{"compound": "strontium nitrate (Sr(NO₃)₂)", "space_group": "Pa3̄", "method": "r²SCAN0", "calculated Eg (direct) [eV]": 7.19}
{"compound": "manganese metasilicate (MnSiO₃)", "space_group": "P2₁/c", "method": "HSE06", "calculated Eg (direct) [eV]": 4.31}
{"compound": "KTi2V3O12", "space_group": "R-3c", "method": "HSE06", "calculated Eg (direct) [eV]": 3.74, "calculated band gap with SOC [eV]": 3.55}
{"compound": "Ca2NiMoO6", "space_group": "R3", "method": "r²SCAN+U", "calculated Eg (direct) [eV]": 2.73}
{"compound": "Ni₂MgO₄", "space_group": "Pbcm", "method": "HSE06", "calculated Eg (direct) [eV]": 1.63}
{"compound": "copper(II) fluorosulfate (CuS₂O₆F₂)", "space_group": "P1̄", "method": "r²SCAN+rVV10", "calculated Eg (direct) [eV]": 1.30}
{"compound": "ZrGa₂Ba₃O₈", "space_group": "P3̄m1", "method": "HSE06", "calculated Eg (direct) [eV]": 5.46, "calculated band gap with SOC [eV]": 5.42}
{"compound": "chalcopyrite BeSiAs₂", "method": "HSE06", "calculated Eg (direct) [eV]": 1.66, "calculated band gap with SOC [eV]": 1.57}
{"compound": "BaMn2N2", "space_group": "I4/mmm", "method": "r²SCAN", "calculated Eg (direct) [eV]": 0.39}
{"compound": "potassium bismuthate (KBiO₃)", "space_group": "Pn3̄", "measured": "KBiO3 (phase not stated): band gap 2.04 eV", "method": "r²SCAN", "calculated Eg (direct) [eV]": 1.17, "calculated band gap with SOC [eV]": 1.21}
{"compound": "CdCa₃Se₄", "space_group": "P4/mmm", "method": "HSE06", "calculated Eg (direct) [eV]": 2.09, "calculated band gap with SOC [eV]": 1.85}
{"compound": "orthorhombic europium trifluoride", "method": "r²SCAN", "calculated Eg (direct) [eV]": 0.80}
{"compound": "CsYMnI6", "space_group": "P312", "method": "HSE06", "calculated Eg (direct) [eV]": 3.87, "calculated band gap with SOC [eV]": 3.64}
{"compound": "SrBi2O6", "space_group": "P-31m", "method": "B3LYP", "calculated Eg (direct) [eV]": 3.05}
{"compound": "Na6CoS4", "space_group": "P63mc", "method": "r²SCAN", "calculated Eg (direct) [eV]": 1.71}
{"compound": "CeSrNa₂F₈", "space_group": "I4̄m2", "method": "HSE06", "calculated Eg (direct) [eV]": 4.76, "calculated band gap with SOC [eV]": 4.60, "calculated direct band gap with SOC [eV]": 4.61}
{"compound": "HP-bismuth trioxide", "space_group": "P31c", "measured": "Bi2O3 (β, tetragonal, P-421c): band gap 2.58 eV", "method": "HSE06", "calculated Eg (direct) [eV]": 2.63}
{"compound": "FrKF4", "space_group": "C2/c", "method": "HSE06", "calculated Eg (direct) [eV]": 4.34, "calculated band gap with SOC [eV]": 4.20}
{"compound": "La₂SiAt₂", "space_group": "P3̄m1", "method": "HSE06", "calculated Eg (direct) [eV]": 0.68, "calculated band gap with SOC [eV]": 0.29, "calculated direct band gap with SOC [eV]": 0.62}
{"compound": "CuGeAsTe", "space_group": "Pca2₁", "method": "HSE06", "calculated Eg (direct) [eV]": 0.37, "calculated band gap with SOC [eV]": 0.26}
{"compound": "CrLiO₃F", "space_group": "C2/m", "method": "HSE06", "calculated Eg (direct) [eV]": 4.28, "calculated band gap with SOC [eV]": 4.25}
{"compound": "CuInF5", "space_group": "C2/c", "method": "HSE06", "calculated Eg (direct) [eV]": 4.96}
{"compound": "NpRb₂O₄", "space_group": "I4/mmm", "method": "HSE06", "calculated Eg (direct) [eV]": 3.47, "calculated band gap with SOC [eV]": 2.94}
{"compound": "CdCeAsO", "space_group": "P4/nmm", "method": "HSE06", "calculated Eg (direct) [eV]": 1.82}
{"compound": "cadmium(II) sulfide (CdS)", "space_group": "R3m", "measured": "CdS (hexagonal, P63mc): band gap 2.53 eV; CdS (phase not stated): band gap 2.4 eV (bulk crystal)", "method": "HSE06", "calculated Eg (direct) [eV]": 2.20, "calculated band gap with SOC [eV]": 2.19}
{"compound": "hexagonal GaTe", "space_group": "P63/mmc", "measured": "GaTe (P63/mmc): smallest direct gap 1.45 eV (film, optical transmission)", "method": "HSE06", "calculated Eg (direct) [eV]": 1.48, "calculated band gap with SOC [eV]": 0.78, "calculated direct band gap with SOC [eV]": 1.38}
{"compound": "MgSr₃BaRbSbTe₄", "space_group": "P4/nmm", "method": "HSE06", "calculated Eg (direct) [eV]": 0.81}
{"compound": "Tl2SnSiTe4", "space_group": "P21/c", "method": "HSE06", "calculated Eg (direct) [eV]": 1.37}
{"compound": "barium ferromolybdate (Ba₂FeMoO₆)", "space_group": "Immm", "method": "HSE06", "calculated Eg (direct) [eV]": 1.11}
{"compound": "PdKRbS₂", "space_group": "Imm2", "method": "r²SCAN+rVV10", "calculated Eg (direct) [eV]": 1.85}
{"compound": "iron disulphide (FeS₂)", "space_group": "C2/m", "method": "HSE06", "calculated Eg (direct) [eV]": 2.49, "calculated band gap with SOC [eV]": 1.82}
{"compound": "MnYGeO₅", "space_group": "P1̄", "method": "r²SCAN+U", "calculated Eg (direct) [eV]": 1.72}